Calculated properties

r2SCAN+rVV10 predicts that a film of Pbcn V2C(110) on R-3c Al2O3(01-12) (remark: this method failed a lab check: work of separation) has a work of separation per unit area of 2.16 J/m2.
r2SCAN+rVV10 predicts that In2USnCl8 [P-1] has a hole effective mass mh* at 23° from [010] of 9.4 m0, an effective hole mass along a direction tilted 8° from the c axis of 20 m0 and a hole mass 9° off the bc-plane normal of 37 m0.
Boltzmann equation in PET-MAD, on a structure that the potential relaxed and DFT didn't predicts that Sr4Bi2Te [I-42d] (temperature: 300) has an average lattice thermal conductivity at 300 K from the Boltzmann transport equation with a machine-learned potential of 1.05 W/m-K, a BTE-calculated κ_latt in the direction of easiest heat flow at 300 K (ML interatomic potential) of 1.08 W/m-K, a min. principal κL (300 K, BTE, MLIP) of 1.04 W/m-K, a highest-to-lowest directional ratio of lattice thermal conductivity κl at 300 K obtained by solving the BTE with a machine learning potential (MLP) of 1.04, an average lattice thermal conductivity without isotope scattering at 300 K from the Boltzmann transport equation with a machine-learned interatomic potential of 1.06 W/m-K and a phonon ⟨Γ/ω⟩ at 300 K (MLIP, BTE) of 1.85 %.
r²SCAN gives ordered ZnS0.25Se0.75 [Amm2] ([010] axis strained uniaxially by -0.5%) a V/N of 21.9 Å3/atom.
r2SCAN with HSE06 band edges predicts that F at the Se position in Sc2SeS2 [Immm] has a (+1/0) defect level above the top of the valence band of 2.11 eV and a (+1/0) defect level below the bottom of the conduction band of 0.02 eV.
BEEF-vdW predicts that KAgH3 [I4/mmm] (remark: without LO-TO splitting) has a highest-frequency Γ mode without LO–TO splitting of 1502 1/cm.
r2SCAN+SOC gives BaLaPd2Sb2 [P-3m1] (remark: doubtful: it includes the strain energy of another functional's geometry) a ΔHf of -1.17 eV per atom.
r²SCAN predicts that K2WCl6 [I4/mmm] has a maximum local magnetic moment of 1.17 Bohr magnetons and a volume magnetization μ0M of 0.00 T.
LDA gives NiAs-type AlAs [P63/mmc] (+1.2% biaxial strain in the (0001) plane) a V/N of 17.8 Å3/atom. In the lab, unstrained AlAs (F-43m) shows a volume of 22.67 Å³/atom (diffraction).
r²SCAN gives a dilute Mn solute in ScPd2Ga [Fm-3m] (remark: it replaces Sc) a dissolution energy at saturation of 0.13 eV, a relaxation volume ΔV_rel of -4.4 Å³ per solute atom and an impurity moment μ_imp of 4.0 Bohr magnetons.
r²SCAN predicts that TiCr2 [Fd-3m] has an optical absorption per unit volume of a small spherical particle in water between 400 and 700 nm of 9.4 μm²/μm³ and an optical absorption per unit volume of a small spherical particle in water between 700 and 1350 nm of 2.4 μm²/μm³.
HSE06+SOC predicts that LaMg3As3 [P6_3/mmc] has a ratio of electrical conductivity to relaxation time at 600 K without doping of 9.7e-05 ×10¹⁸ per Ω m s and a ratio of electrical conductivity to relaxation time at 900 K without doping of 0.0082 ×10¹⁸ per Ω m s.
r²SCAN gives Ca2Au7Al3 [P2/m] a density of states at the Fermi energy of 0.37 per eV per atom.
HSE06 predicts that Pd5Zn4Al [P4/mmm] has a computed electronic band gap of 0.00 eV.
r2SCAN and r2SCAN+rVV10 gives Cs2SeCl6 [Fm-3m] an electronic part of the relative permittivity (εel) of 3.41, an ionic dielectric constant of 3.06, a refractive index of 1.85, a Δn of 0.000, a below-bandgap Fresnel reflectance of 0.088 and an electronic dipole polarizability of 28.3 Å³ per formula unit.
r2SCAN+rVV10 predicts that K2NaSb [P6_3/mmc] has a Vzz(K) of -0.74 ×10²¹ V/m², an EFG asymmetry (K) of 0.00, a magnitude of the K quadrupole coupling constant of 1.07 MHz, a highest K NQR frequency of 0.537 MHz, a Vzz(Na) of 1.78 ×10²¹ V/m² and an EFG asymmetry (Na) of 0.00.
r²SCAN gives CaSnS3 [Pnma] an energy above the convex hull of 62 meV/atom, an energy of cohesion of 4.06 eV per atom, a crystal density of 3.90 g cm⁻³ and a formation energy per atom including spin-orbit coupling of -1.214 eV per atom.
WC predicts that Tl2ZrCl4Br2 [C2/m] (remark: without LO-TO splitting) has a highest-frequency Γ mode without LO–TO splitting of 312 1/cm.
r2SCANh predicts that Ca3SbN [Pm-3m] has a V/N of 22.8 Å3/atom. In experiments on Ca3SbN (Pm-3m), the volume is 22.87 Å³/atom (diffraction).
r2SCAN+U gives Magnéli phase V6O11 a G-modulus of 97 GPa and a tensile modulus of 251 GPa.
r²SCAN predicts that CuCoSe4 [P2_1/c] has a ρλ figure of merit along the worst transport axis of 33.1 ×10⁻¹⁶ Ω m² and a charge-current spin polarization Pj of 43 %.
r2SCAN+rVV10 predicts that Ba2IrGe [R3m] has a G-modulus of 6.4 GPa, a tensile modulus of 17.4 GPa, a transverse contraction ratio of 0.37, a crystal density of 6.14 g cm⁻³, a K of 19.9 GPa and a universal anisotropy factor AU of 18.
r2SCAN+SOC gives C5H8O7P2S2 [C2/c] a VB spin splitting of 0.00 meV, an α (VB spin splitting) of 0.00 eV Å, a spin splitting ΔCB of 0.00 meV and a SOC-induced spin-splitting parameter α (conduction band) of 0.00 eV Å.
vdW-DF3-opt1 predicts that NbWMn4 [P-3m1] (+1% biaxial strain parallel to (0001)) has a computed electronic band gap of 0.00 eV.
optB88-vdW predicts that Ti2MoGeSi5 [C2] has a V/N of 14.5 Å3/atom.
HSE06 predicts that VMo2S4 [C2/m] has a maximum hole effective mass over all directions of 3.1 m0, a density of states effective mass of holes of 2.7 m0 and a Nv at 300 K of 1.1e+20 cm^-3.
r²SCAN gives ZrIrPdGa [I-4m2] a G-modulus of 55.8 GPa, a tensile modulus of 153 GPa, a transverse contraction ratio of 0.37, a crystal density of 11.9 g cm⁻³, a K of 193 GPa and a universal anisotropy factor AU of 3.0.
HSE06+D3 predicts that ordered Ge0.25Si0.75 [I-42d] has a magnetization M of 0.00 μB/atom.
HSE06 gives interstitial C adjacent to substitutional Pt in Si (remark: Pt_Si–C_i can rearrange into a lower defect) a binding energy Eb (positive if bound) for EF at the VBM of 1.09 eV and a binding energy Eb (positive if bound) for EF at the CBM of 1.72 eV.
r²SCAN predicts that Y4CrOS6 [Pmn2_1] has a first-order pressure coefficient of the electronic gap of -23.2 meV/GPa, a computed band-gap deformation potential dE_g/d ln V of 1.98 eV, a computed change in the smallest direct energy gap per unit volumetric strain of 1.26 eV, a logarithmic volume derivative of the magnetic moment of 0.21 and a K of 85.0 GPa.
GGA-PBEsol predicts that Ag2GeS3 [Cc] (-1% biaxial strain parallel to (010)) has a lowest ω_opt(Γ) (< 0 if imaginary) of 21.17 1/cm.
PBEsol on HSE06 bands+SOC predicts that holes in ferroelectric LiNbO3 [R3c] (remark: The power factor isn't converged with the carriers' mesh of wavevectors; At their thermal speed the carriers would travel less than 0.5 nm between collisions, so transport in bands, which the calculation assumes, doesn't hold) has a total DOS mass md* at T = 300 K of 5.2 m0, a band-edge effective density of states at T = 300 K of 30 ×10¹⁹ per cm³, a calculated Seebeck coefficient S at 300 K and 1 × 10¹⁸ cm⁻³ of 670 μV K⁻¹, a modeled (S²σ)_max at 300 K of 6.3 μW/(cm K²), an electronic part of the relative permittivity (εel) of 4.60 and a total dielectric constant (electronic + ionic) of 33.4.